Computed values

When AlB2-type CrB2 in P6/mmm (j: 0.8, double counting: fixed, kelvin: 600) is calculated with PBEsol+DMFT at 600 K with J = 0.8 eV and a fixed double counting, paramagnetic, the computed paramagnetic-phase band gap from dynamical mean-field theory is 0.0 eV, the DMFT mass enhancement is 4.3, the DMFT Sommerfeld coefficient per mole of formula units is 31.1 mJ/(mol K²), the largest long-lived local moment of the paramagnet along a single axis from dynamical mean-field theory is 1.5 Bohr magnetons and the largest DMFT instantaneous on-site magnetic moment (z component) is 2.40 Bohr magnetons. When CrB2 (P6/mmm) is measured, the band gap is 0 eV (a metal, no gap) and the Sommerfeld coefficient is 12.99 mJ/(mol K²) (at a low temperature, from the heat capacity, on a single crystal).

We ran PBEsol+DMFT at 600 K with a fixed double counting, paramagnetic on intermetallic YCoGa5 in P4/mmm (double counting: fixed, kelvin: 600) and found that its computed paramagnetic-phase band gap from dynamical mean-field theory is 0.0 eV, its DMFT mass enhancement is 1.1, its DMFT Sommerfeld coefficient per mole of formula units is 4.8 mJ/(mol K²), its largest long-lived local moment of the paramagnet along a single axis from dynamical mean-field theory is 0.1 Bohr magnetons and its largest DMFT instantaneous on-site magnetic moment (z component) is 1.37 Bohr magnetons. In experiments on YCoGa5 (P4/mmm), the band gap is 0 eV (a metal, no gap) and the Sommerfeld coefficient is 6.643 mJ/(mol K²) (from the heat capacity, on a single crystal).

We ran PBEsol+DMFT at 600 K, paramagnetic on orthorhombic CaVO3 in Pnma (double counting: following, kelvin: 600) and found that its computed paramagnetic-phase band gap from dynamical mean-field theory is 0.0 eV, its DMFT mass enhancement is 2.0, its DMFT Sommerfeld coefficient per mole of formula units is 12.3 mJ/(mol K²), its largest long-lived local moment of the paramagnet along a single axis from dynamical mean-field theory is 0.5 Bohr magnetons and its largest DMFT instantaneous on-site magnetic moment (z component) is 1.58 Bohr magnetons. Experiment gives CaVO3 (Pnma) a Sommerfeld coefficient of 9.25 mJ/(mol K²) (below 20 K, by heat-pulse calorimetry, on a polycrystal).